compound; symmetry; case; theory; remark; result; experiment
orthorhombic GeS(001) with a cubic BaZrO3(110) overlayer; -; -; r2SCAN+rVV10; -; "work of separation (WoS) 0.57 J/m²; shortest nearest-neighbour distance across the interface 1.90 Å; dipole-induced potential shift at the interface -0.95 eV"; -
Sc2Mg; I4/mmm; -; r2SCAN; -; "absolute value of the nuclear quadrupole coupling constant of magnesium 2.11 MHz; maximum magnesium nuclear quadrupole resonance (NQR) frequency 0.634 MHz"; -
PdSbSe; P213; (110) surface, ending in Se over Pd2SbSe; r2SCAN; -; displacement of surface selenium atoms away from the middle of the slab -0.04 Å; -
SrCa2In3Bi6; C2/m; -; r2SCAN; -; mean atomic volume 30.1 A^3/atom; -
CoNiGeSi; Pm; biaxial ε_∥ = -1%, (001) plane; LAK; -; density of states N(E) averaged over approximately E_F ± 0.2 eV 0.303 states/eV per atom; -
Li2MgZnBi2; P-4m2; -; PBEsol; -; "elastic constant C44 23.56 GPa; Poisson's ratio (Hill) 0.261; longitudinal wave velocity of the polycrystalline aggregate 3.276 km s⁻¹; transverse wave speed c_T in a polycrystalline solid 1.863 km s⁻¹; Debye temperature from elastic constants 212.9 K"; -
BaSr11Al4O16F4; P422; -; r2SCAN; -; "high-frequency dielectric constant 3.22; vibrational part of the static dielectric constant 13.3; refractive index 1.79; n_max − n_min 0.012; sub-bandgap reflectance 0.081; electronic polarizability 52.3 Å³ per formula unit"; -
Gd2SiO4Te; Pbcm; -; r2SCAN; -; "average on-site force constant of Gd 155 N/m; average on-site force constant of Si 691 N/m; average on-site force constant of O 259 N/m; average on-site force constant of Te 106 N/m"; -
InGaZnO4; P2/m; F on O's site next to interstitial F, an ordered alloy; r2SCAN; F_i can rearrange into a lower defect; "E_bind ((F_O-F_i)^1+ formed from F_O^1+ + F_i^0, positive = bound) 0.55 eV; E_bind ((F_O-F_i)^0 formed from F_O^1+ + F_i^1-, positive = bound) 0.89 eV"; -
Pd2MnSn; Fm-3m; -; MS2; -; Mn spin magnetic moment m_s 4.10 Bohr magnetons; ordered moment = 4.2 μB (for Mn)
non-crystalline Se88Ge12; -; -; r2SCAN+rVV10; "a learned potential made the glass; this method failed its lab check; its conductivities tend to be low"; "thermal conductivity (Allen-Feldman, 100 K) 0.117 W m⁻¹ K⁻¹; thermal conductivity (Allen-Feldman, 150 K) 0.123 W m⁻¹ K⁻¹; thermal conductivity (Allen-Feldman, 200 K) 0.125 W m⁻¹ K⁻¹; thermal conductivity (Allen-Feldman, 250 K) 0.126 W m⁻¹ K⁻¹; thermal conductivity (Allen-Feldman, 400 K) 0.128 W m⁻¹ K⁻¹; thermal conductivity (Allen-Feldman, 500 K) 0.128 W m⁻¹ K⁻¹"; -
half-Heusler ZrRhSb; -; temp. 300 K; r2SCAN; -; "upper cut-off frequency enclosing 50% of the integrated spectral thermal conductivity κ(ω) 87 cm^-1; upper cut-off frequency enclosing 90% of the integrated spectral thermal conductivity κ(ω) 161 cm^-1"; -
ScZrGe; P4/nmm; -; r2SCAN; -; bulk modulus B_0 95 GPa; -
YGe3; Cmcm; biaxial ε_∥ = +1.6%, (010) plane; PBEsol; -; mean atomic volume 20.4 A^3/atom; -
C6H14Ge3N2O6; P2_12_12; -; HSE06; -; computed E_g 5.53 eV; -
Ag7PbP3S12; P2_1/c; -; HSEsol; it relaxed far from the starting structure; mean atomic volume 21.4 A^3/atom; volume = 21.37 Å³/atom (293 K, diffraction)
Ba6Mg7; R-3m; -; N12; -; density of states N(E) averaged over approximately E_F ± 0.4 eV 1.046 states/eV per atom; -
Ba2CaWN4; Fddd; -; r2SCAN; -; "high-frequency dielectric constant 5.60; vibrational part of the static dielectric constant 18.2; refractive index 2.37; n_max − n_min 0.075; sub-bandgap reflectance 0.165; electronic polarizability 21.1 Å³ per formula unit"; -
CaBi2O6; P-31m; +0.5% biaxial strain in the (10-10) plane; r2SCAN; doubtful; hole effective mass (harmonic mean over directions) 3.652 m0; -
Ba6SbAs2I3; C2/m; -; r2SCAN+rVV10; -; "absolute value of the nuclear quadrupole coupling constant of arsenic 22.6 MHz; maximum arsenic nuclear quadrupole resonance (NQR) frequency 11.3 MHz"; -
Ba3MgPt2O9; P-3m1; -; r2SCAN; -; "resistivity × MFP, worst axis 52.0 ×10⁻¹⁶ Ω m²; spin polarisation of the current -100 %"; -
Cr2CdC; R3m; -; PBEsol; -; ΔE_f 0.00 eV/atom; -
Hf2NbTe2; I4/mmm; sheet, 2-layer slab; rev-vdW-DF2; doubtful; cleavage energy 0.47 J/m²; -
YScOsO6; P-31c; -; r2SCAN; -; "DOS at E_F with SOC 0.45 per eV per atom; cohesion energy calculated with SO coupling 6.28 eV/atom"; -